B1WC run on Al4SiC4 [P63mc, #186], external pressure of 3 GPa finished: calculated bandgap energy = 2.05 eV [measured: Al4SiC4 (hexagonal wurtzite-type Al4SiC4, P63mc) at ambient pressure: band gap = 2.5 eV (phase modulated spectroscopic ellipsometry)]